When a free-standing 2D crystal of Ge4SSeTe2 (Pm, monoclinic) (1-layer-thick film) is calculated with rev-vdW-DF2 (remark: doubtful), the cleaving energy is 0.45 J m-2.
When BaRuO4 (P2_1, monoclinic) is calculated with r2SCAN, the largest atom-resolved magnetic moment is 0.81 μ_B, the magnetization is 0.00 T and the energy advantage of parallel spin alignment over the best alternative arrangement is -3 meV per magnetic atom.
We ran rev-vdW-DF2 on rucklidgeite (PbBi2Te4) and found that its V/N is 34.5 Å³/atom.
We ran r2SCAN+rVV10 on K2Nb3Cl9 (C2/m, monoclinic) and found that its E_form is -1.83 eV/atom.
When NaI (Fm-3m) is calculated with PBEsol, the V/N is 32.9 Å³/atom. Experiment gives NaI (Fm-3m) a volume of 33.90 Å³/atom (diffraction).
When Ge2SeS3 (Pc) is calculated with HSE06, the calculated Eg is 3.19 eV.
When a substitutional Sb impurity at the S site in manganous sulfide (R-3m, rhombohedral) (sublattice concentration 1/14) is calculated with r2SCAN, the cell spin magnetic moment is 1 μ_B and the max. atomic spin moment ms is 4.311 μ_B.
When AgAl4 (I4/m, tetragonal) is calculated with PBE+SOC, the electronic density of states near the Fermi level (within about 0.2 eV) is 0.356 states/eV per atom.
When Tc2CoB2 (Immm, orthorhombic) is calculated with r2SCAN (remark: the magnetic order is undecided), the largest atom-resolved magnetic moment is 0.11 μ_B, the magnetization is 0.03 T, the spin polarization ratio at the Fermi energy (absolute value) is 4 % and the energy advantage of parallel spin alignment over the best alternative arrangement is 0.0 meV per magnetic atom.
We ran rev-vdW-DF2 on a free-standing 2D crystal of bismuth sulphide (R-3m, rhombohedral) (1-layer-thick film) and found that its cleaving energy is 0.30 J m-2.
When B2 CuZn (ε_biax = +1% in the (111) plane) is calculated with PBEsol (remark: without LO-TO splitting), the highest phonon wavenumber at q = 0 (without LO–TO splitting) is 215 cm-1.
When Ra2LaPaO6 (R-3, rhombohedral) is calculated with r2SCAN, the V/N is 18.5 Å³/atom.
When Li2Zr2P3 (R-3m, rhombohedral) is calculated with a learned potential, which relaxed it where DFT didn't, the V (MLIP-relaxed) is 16.99 Å³/atom, the MLIP formation energy of the MLIP-relaxed structure is -1.184 eV/atom and the ML-potential energy above competing phases at the potential's own optimised structure is 8 meV/atom.
We ran phonons alone in r2SCAN, at 300 K on RhPtBe2 (Fm-3m, cubic) and found that its electronic mean free path ℓ at room temperature is 36.7 nm.
When TlGeF3 (Cm, monoclinic) is calculated with rev-vdW-DF2, the magnetic moment is 0.00 μB per atom.
We ran r2SCAN on Sr2ZnTeO6 (I4/m, tetragonal) and found that its E_form is -2.23 eV/atom.
When AlIn2P2As (I-4m2, tetragonal) is calculated with PET-OMAD-S (machine-learned potential) (remark: doubtful), the lattice thermal conductivity at room temperature, averaged over x, y and z is 17.20 W m-1 K-1, the lattice thermal conductivity perpendicular to the c axis at room temperature is 19.62 W m-1 K-1 and the lattice thermal conductivity (κxx + κyy + κzz)/3 at room temperature with one isotope per element is 17.23 W m-1 K-1.
When Cs2PdBr5 (I4/mmm, tetragonal) (compare: elements) is calculated with LDA, the V0 (LDA) is 33.48 Å³/atom and the energy of formation ΔEf (DFT-LDA) is -1.137 eV/atom.
We ran r2SCAN+rVV10 on Ba4SnI5 (C2/m, monoclinic) and found that its E_form is -1.69 eV/atom.
When Li6Ca5In4Cl20 (P-3, trigonal) is calculated with HSE06, the calculated minimum direct band gap is 4.64 eV.
When RbRu2P2 (I4/mmm, tetragonal) is calculated with PBE, the magnetic moment is 0.00 μB per atom.
We ran PBE+D3 on 1T-stannic sulfide (ε_biax = -0.8% in the (0001) plane) and found that its V/N is 23.4 Å³/atom.
When WFeP2 (P63/mmc) (no spin) is calculated with r2SCAN, the E_form is -0.36 eV/atom.
When BeZnSeTe (R3m, rhombohedral) ((0001) biaxial strain, ε∥ = -3%, ε⊥ = 0) is calculated with LDA, the strain energy is 21.48 meV/atom and the mean in-plane stress σ∥ (positive = tensile) is -5.675 GPa.